DFT results

We ran PBEsol on W2In2GaC [Amm2] and found that its volume is 17.2 Å^3/atom.

We ran r²SCAN on B2 TiRu and found that its volume is 14.5 Å^3/atom. When TiRu (Pm-3m) is measured, the volume is 14.42 Å³/atom (diffraction).